First-principles data

Within r2SCAN+rVV10, Ba₄NiI₃ (barium nickel iodide) (P2/c, no. 13) is found to have a nearest-neighbour Ba–Ni distance of 3.00 Å and a nearest-neighbour Ba–I distance of 3.48 Å.
Within DFT (r2SCAN), the Hf-Pd-Bi compound Hf₂Pd₉Bi (P4/mmm, no. 123) is found to have an absorptive part of the interband relative permittivity at 0.5 eV of 26, an absorptive part of the interband relative permittivity at 0.75 eV of 33, an absorptive part of the interband relative permittivity at 1 eV of 25, an absorptive part of the interband relative permittivity at 1.25 eV of 28, an absorptive part of the interband relative permittivity at 1.5 eV of 29 and an absorptive part of the interband relative permittivity at 2 eV of 30.
Within DFT (PBEsol), In (I4/mmm) (+3% biaxial strain in the (100) plane) is found to have a volume of 26.5 Å³ per atom. Measurements on unstrained In (I4/mmm) find a volume of 25.49 Å³/atom (diffraction).
Within r2SCAN+rVV10, ZrTa2Te6 (C2/m) is found to have a mean interband ε″ (800–2500 nm) of 16.
Within DFT (r2SCAN), MgS (magnesium sulfide) (R3m, no. 160) is found to have an average Bader volume of Mg of 6.3 Å³ and an average Bader volume of S of 39.0 Å³.
Within PET-OMAD-S (machine-learned potential), the Nb-Pt compound Nb₃Pt₄ (I4/mmm, no. 139) (remark: without LO-TO splitting) is found to have an ω_max(Γ) of 228 cm⁻¹.
Within DFT (r2SCAN), Si(Ga) in Sr-Pt-Ga compound SrPtGa (P6̄m2, no. 187) (1/8 substitution) is found to have an average DOS within approximately ±0.4 eV of the Fermi level of 0.617 states/eV per atom.
Within r2SCAN with HSE06 band edges, Sb(Sn) in pyrochlore Lu₂Sn₂O₇ (defect formation energy minimized over growth conditions) is found to have a defect formation energy at the valence band maximum (q = +1) of -3.17 eV and a defect formation energy at the valence band maximum (q = -1) of 4.47 eV.